Calculated properties

C₁₆H₂₂N₂O₂₀P₄Zn₃ (space group #2) was studied in r2SCAN + SOC, where its r2SCAN-calculated gap including spin-orbit effects equals 3.19 eV.
K₂CdZr(C₂O₄)₄·8H₂O (space group #82) was studied in r2SCAN + SOC, where its r2SCAN-calculated gap including spin-orbit effects equals 3.44 eV.
FrK₂Au₃Sb₂ (space group #166) was studied in r2SCAN + SOC, where its r2SCAN-calculated gap including spin-orbit effects equals 1.01 eV.
Within r2SCAN + SOC, NaBaPaO4 (space group Imma) is found to have a r2SCAN-calculated gap including spin-orbit effects of 3.48 eV.
Sr₂IrTaO₆ (space group #12) was studied in r2SCAN + SOC, where its r2SCAN-calculated gap including spin-orbit effects equals 1.75 eV.
Within r2SCAN + SOC, Hg₂SiF₈ (space group #12) is found to have a r2SCAN-calculated gap including spin-orbit effects of 2.38 eV.
Na₂TlNbS₄ (space group #42) was studied in r2SCAN + SOC, where its r2SCAN-calculated gap including spin-orbit effects equals 2.15 eV.
As measured, LaZnAsO (P4/nmm) has a band gap of 1.5 eV (tetragonal ZrCuSiAs-type, quoted from earlier work). ZrCuSiAs-type LaZnAsO (space group P4/nmm) was studied in r2SCAN + SOC, where its r2SCAN-calculated gap including spin-orbit effects equals 0.78 eV.
BaSr(SO3)2 (space group C2/c) was studied in r2SCAN + SOC, where its r2SCAN-calculated gap including spin-orbit effects equals 4.92 eV.
Within r2SCAN + SOC, ordered Cs₀.₂₅Rb₀.₇₅Cl (space group #221) is found to have a r2SCAN-calculated gap including spin-orbit effects of 5.32 eV.
Within r2SCAN + SOC, Li₃Tl₃PtO₈ (space group #166) is found to have a r2SCAN-calculated gap including spin-orbit effects of 1.09 eV.
Within r2SCAN + SOC, La3Cu3Bi4 (space group I-43d) is found to have a r2SCAN-calculated gap including spin-orbit effects of 0.24 eV.
RbNa2YCl6 (space group R3) was studied in r2SCAN + SOC, where its r2SCAN-calculated gap including spin-orbit effects equals 5.78 eV.
Within r2SCAN + SOC, CsThBS4 (space group P21/m) is found to have a r2SCAN-calculated gap including spin-orbit effects of 2.80 eV.
C₁₀H₆N₄O₄ (space group #14) was studied in r2SCAN + SOC, where its r2SCAN-calculated gap including spin-orbit effects equals 2.33 eV.
Within r2SCAN + SOC, Cs₂KNa₂ReO₆ (space group #12) is found to have a r2SCAN-calculated gap including spin-orbit effects of 2.57 eV.